Computed values

Formula & Space group & Method & Result & experiment \\
\hline
Ti₈C₃O₃N & R3̄m, #166 & DFT (r2SCAN) & V_zz at the N nucleus 0.27 ×10²¹ V/m²; N quadrupolar asymmetry parameter η_Q 0.00; N quadrupolar coupling magnitude 0.133 MHz; N NQR frequency ν_NQR (highest line) 0.100 MHz & - \\
δ-LiAlO₂ & - & DFT (r2SCAN) & V_zz at the Li nucleus 0.23 ×10²¹ V/m²; Li quadrupolar asymmetry parameter η_Q 0.00; Li quadrupolar coupling magnitude 0.224 MHz; Li NQR frequency ν_NQR (highest line) 0.112 MHz; V_zz at the Al nucleus -1.68 ×10²¹ V/m²; Al quadrupolar asymmetry parameter η_Q 0.00 & LiAlO2 (P41212): field gradient asymmetry 0.69 (for Li, by nuclear magnetic resonance, on a single crystal), quadrupole coupling 0.115 MHz (for Li, for ⁷Li, by nuclear magnetic resonance, on a single crystal), field gradient asymmetry 0.656 (for Al, by nuclear magnetic resonance, on a single crystal) \\
Pt₄Zn₄Ga₃ & Immm, #71 & DFT (r2SCAN) & V_zz at the Zn nucleus -6.19 ×10²¹ V/m²; Zn quadrupolar asymmetry parameter η_Q 0.31; Zn quadrupolar coupling magnitude 18.3 MHz; Zn NQR frequency ν_NQR (highest line) 5.38 MHz & - \\
Ba₂Bi₂O₅ & P2₁/c, #14 & DFT (r2SCAN) & V_zz at the Ba nucleus -12.7 ×10²¹ V/m²; Ba quadrupolar asymmetry parameter η_Q 0.80; Ba quadrupolar coupling magnitude 72.6 MHz; Ba NQR frequency ν_NQR (highest line) 40.0 MHz; V_zz at the Bi nucleus -64.1 ×10²¹ V/m²; Bi quadrupolar asymmetry parameter η_Q 0.58 & - \\
KAgCu2Cl4 & I222 & r2SCAN+rVV10 & V_zz at the K nucleus 0.40 ×10²¹ V/m²; K quadrupolar asymmetry parameter η_Q 0.54; K quadrupolar coupling magnitude 0.584 MHz; K NQR frequency ν_NQR (highest line) 0.306 MHz; V_zz at the Ag nucleus -3.12 ×10²¹ V/m²; Ag quadrupolar asymmetry parameter η_Q 0.08 & - \\
C₁₂H₈Cl₂CuN₄ & P2₁/c, #14 & r2SCAN+rVV10 & V_zz at the Cu nucleus -11.2 ×10²¹ V/m²; Cu quadrupolar asymmetry parameter η_Q 0.13; Cu quadrupolar coupling magnitude 59.3 MHz; Cu NQR frequency ν_NQR (highest line) 29.8 MHz; V_zz at the Cl nucleus 11.4 ×10²¹ V/m²; Cl quadrupolar asymmetry parameter η_Q 0.40 & - \\
AgNb₃O₈ & Cm, #8 & DFT (r2SCAN) & V_zz at the Ag nucleus -12.0 ×10²¹ V/m²; Ag quadrupolar asymmetry parameter η_Q 0.39 & - \\
Ca2Ni3CuSb4 & P-4m2 & DFT (r2SCAN) & V_zz at the Ca nucleus 0.78 ×10²¹ V/m²; Ca quadrupolar asymmetry parameter η_Q 0.42; Ca quadrupolar coupling magnitude 0.766 MHz; Ca NQR frequency ν_NQR (highest line) 0.161 MHz; V_zz at the Cu nucleus -0.34 ×10²¹ V/m²; Cu quadrupolar asymmetry parameter η_Q 0.00 & - \\
K₂CaSnBr₆ & R3, #146 & r2SCAN+rVV10 & V_zz at the Ca nucleus 0.33 ×10²¹ V/m²; Ca quadrupolar asymmetry parameter η_Q 0.00; Ca quadrupolar coupling magnitude 0.327 MHz; Ca NQR frequency ν_NQR (highest line) 0.070 MHz; V_zz at the Sn nucleus 0.76 ×10²¹ V/m²; Sn quadrupolar asymmetry parameter η_Q 0.00 & - \\
YTiNi & P4/nmm, #129 & DFT (r2SCAN) & V_zz at the Ni nucleus -2.82 ×10²¹ V/m²; Ni quadrupolar asymmetry parameter η_Q 0.00; Ni quadrupolar coupling magnitude 11.1 MHz; Ni NQR frequency ν_NQR (highest line) 5.53 MHz & - \\
NbS₂ & R3̄m, #166 & r2SCAN+rVV10 & V_zz at the Nb nucleus -6.97 ×10²¹ V/m²; Nb quadrupolar asymmetry parameter η_Q 0.00; Nb quadrupolar coupling magnitude 53.9 MHz; Nb NQR frequency ν_NQR (highest line) 8.99 MHz; V_zz at the S nucleus -1.57 ×10²¹ V/m²; S quadrupolar asymmetry parameter η_Q 0.00 & - \\
Ni₂GaGe₃ & C222₁, #20 & DFT (r2SCAN) & V_zz at the Ga nucleus -2.08 ×10²¹ V/m²; Ga quadrupolar asymmetry parameter η_Q 0.04; Ga quadrupolar coupling magnitude 8.61 MHz; Ga NQR frequency ν_NQR (highest line) 4.31 MHz & - \\
LuV₂O₆ & P1̄, #2 & r2SCAN+U & V_zz at the Lu nucleus 14.3 ×10²¹ V/m²; Lu quadrupolar asymmetry parameter η_Q 0.38; Lu quadrupolar coupling magnitude 1208 MHz; Lu NQR frequency ν_NQR (highest line) 255 MHz & - \\
Li₈GdO₆ & R3̄, #148 & DFT (r2SCAN) & V_zz at the Gd nucleus -10.7 ×10²¹ V/m²; Gd quadrupolar asymmetry parameter η_Q 0.00; Gd quadrupolar coupling magnitude 328 MHz; Gd NQR frequency ν_NQR (highest line) 164 MHz; V_zz at the O nucleus 1.04 ×10²¹ V/m²; O quadrupolar asymmetry parameter η_Q 0.53 & - \\
C₁₂H₁₆Cl₂MnN₂O₃ & P1̄, #2 & r2SCAN+rVV10 & V_zz at the Mn nucleus -3.40 ×10²¹ V/m²; Mn quadrupolar asymmetry parameter η_Q 0.30; Mn quadrupolar coupling magnitude 27.1 MHz; Mn NQR frequency ν_NQR (highest line) 7.99 MHz & - \\
Dy₃Ag₄Sn₄ & Immm, #71 & DFT (r2SCAN) & V_zz at the Ag nucleus -3.09 ×10²¹ V/m²; Ag quadrupolar asymmetry parameter η_Q 0.32 & - \\
Y₃PdSi₃ & Imm2, #44 & DFT (r2SCAN) & V_zz at the Pd nucleus 11.1 ×10²¹ V/m²; Pd quadrupolar asymmetry parameter η_Q 0.47; Pd quadrupolar coupling magnitude 177 MHz; Pd NQR frequency ν_NQR (highest line) 51.0 MHz & - \\
AgCrHfS4 & Cm & DFT (r2SCAN) & V_zz at the Hf nucleus -3.07 ×10²¹ V/m²; Hf quadrupolar asymmetry parameter η_Q 0.73; Hf quadrupolar coupling magnitude 251 MHz; Hf NQR frequency ν_NQR (highest line) 50.6 MHz & - \\
Na₂Zn(PO₄)(OH) & P2₁/c, #14 & DFT (r2SCAN) & V_zz at the Zn nucleus 2.56 ×10²¹ V/m²; Zn quadrupolar asymmetry parameter η_Q 0.89; Zn quadrupolar coupling magnitude 7.54 MHz; Zn NQR frequency ν_NQR (highest line) 2.03 MHz; V_zz at the H nucleus 3.43 ×10²¹ V/m²; H quadrupolar asymmetry parameter η_Q 0.07 & - \\
Sc₂OsTl & P4/mmm, #123 & DFT (r2SCAN) & V_zz at the Sc nucleus 1.37 ×10²¹ V/m²; Sc quadrupolar asymmetry parameter η_Q 0.00; Sc quadrupolar coupling magnitude 7.29 MHz; Sc NQR frequency ν_NQR (highest line) 1.56 MHz; V_zz at the Tl nucleus -4.94 ×10²¹ V/m²; Tl quadrupolar asymmetry parameter η_Q 0.00 & - \\
SrRhPdP₂ & I4̄m2, #119 & DFT (r2SCAN) & V_zz at the Sr nucleus -1.13 ×10²¹ V/m²; Sr quadrupolar asymmetry parameter η_Q 0.00; Sr quadrupolar coupling magnitude 8.36 MHz; Sr NQR frequency ν_NQR (highest line) 1.39 MHz; V_zz at the Rh nucleus -1.70 ×10²¹ V/m²; Rh quadrupolar asymmetry parameter η_Q 0.00 & - \\
K₂AuVS₄ & Fddd, #70 & r2SCAN+rVV10 & V_zz at the K nucleus -1.54 ×10²¹ V/m²; K quadrupolar asymmetry parameter η_Q 0.84; K quadrupolar coupling magnitude 2.24 MHz; K NQR frequency ν_NQR (highest line) 1.25 MHz; V_zz at the V nucleus 0.195 ×10²¹ V/m² & - \\
RbNpSbO6 & Imma & r2SCAN+U & V_zz at the Rb nucleus -1.19 ×10²¹ V/m²; Rb quadrupolar asymmetry parameter η_Q 0.37; Rb quadrupolar coupling magnitude 3.83 MHz; Rb NQR frequency ν_NQR (highest line) 1.96 MHz; V_zz at the Sb nucleus -5.76 ×10²¹ V/m²; Sb quadrupolar asymmetry parameter η_Q 0.05 & - \\
NaLa2CoO6 & P21/c & r2SCAN+U & V_zz at the Na nucleus 0.38 ×10²¹ V/m²; Na quadrupolar asymmetry parameter η_Q 0.51; Na quadrupolar coupling magnitude 0.956 MHz; Na NQR frequency ν_NQR (highest line) 0.498 MHz; V_zz at the La nucleus -9.33 ×10²¹ V/m²; La quadrupolar asymmetry parameter η_Q 0.48 & - \\
C₁₂H₁₂Ag₂CoN₈ & P4̄2₁c, #114 & r2SCAN+rVV10 & V_zz at the Ag nucleus -26.5 ×10²¹ V/m²; Ag quadrupolar asymmetry parameter η_Q 0.16; V_zz at the Co nucleus 1.45 ×10²¹ V/m²; Co quadrupolar asymmetry parameter η_Q 0.00; Co quadrupolar coupling magnitude 14.7 MHz; Co NQR frequency ν_NQR (highest line) 3.16 MHz & - \\
PbLuF₅ & C2/c, #15 & DFT (r2SCAN) & V_zz at the Pb nucleus 7.37 ×10²¹ V/m²; Pb quadrupolar asymmetry parameter η_Q 0.43; V_zz at the Lu nucleus 10.1 ×10²¹ V/m²; Lu quadrupolar asymmetry parameter η_Q 0.54; Lu quadrupolar coupling magnitude 856 MHz; Lu NQR frequency ν_NQR (highest line) 178 MHz & - \\
FeCo₂Pt₈ & C2/m, #12 & DFT (r2SCAN) & V_zz at the Fe nucleus -1.07 ×10²¹ V/m²; V_zz at the Co nucleus -4.72 ×10²¹ V/m²; Co quadrupolar coupling magnitude 47.9 MHz; Co NQR frequency ν_NQR (highest line) 10.2 MHz & - \\
Ba₂Pt₄AuSn₃ & P4̄m2, #115 & DFT (r2SCAN) & V_zz at the Ba nucleus -1.08 ×10²¹ V/m²; Ba quadrupolar coupling magnitude 6.17 MHz; Ba NQR frequency ν_NQR (highest line) 3.09 MHz & - \\
TlNbB₂O₆ & Pna2₁, #33 & DFT (r2SCAN) & V_zz at the Tl nucleus -8.03 ×10²¹ V/m²; Tl quadrupolar asymmetry parameter η_Q 0.93; V_zz at the Nb nucleus 3.12 ×10²¹ V/m²; Nb quadrupolar asymmetry parameter η_Q 0.35; Nb quadrupolar coupling magnitude 24.1 MHz; Nb NQR frequency ν_NQR (highest line) 3.98 MHz & - \\
La₂Ti₃O₉ & P6₃/m, #176 & DFT (r2SCAN) & V_zz at the La nucleus 6.85 ×10²¹ V/m²; La quadrupolar asymmetry parameter η_Q 0.00; La quadrupolar coupling magnitude 34.1 MHz; La NQR frequency ν_NQR (highest line) 7.31 MHz; V_zz at the Ti nucleus 6.06 ×10²¹ V/m²; Ti quadrupolar asymmetry parameter η_Q 0.04 & - \\
La₃Co₂Sn₃ & C2/m, #12 & DFT (r2SCAN) & V_zz at the Co nucleus 7.98 ×10²¹ V/m²; Co quadrupolar asymmetry parameter η_Q 0.02; Co quadrupolar coupling magnitude 81.1 MHz; Co NQR frequency ν_NQR (highest line) 17.4 MHz & - \\
CsLuAgTe3 & Cmcm & r2SCAN+rVV10 & V_zz at the Lu nucleus 9.13 ×10²¹ V/m²; Lu quadrupolar asymmetry parameter η_Q 0.93; Lu quadrupolar coupling magnitude 770 MHz; Lu NQR frequency ν_NQR (highest line) 150 MHz & - \\